crystal, method, Sommerfeld coefficient γ [mJ/(mol K²)], experimental value
hexagonal Ni3In, PBEsol+DMFT, 25.356, "Sommerfeld coefficient = 51.6 mJ/(mol K²) (with the phonons' share taken from Ni₃Sn, at a low temperature, from the heat capacity, on a sintered polycrystal)"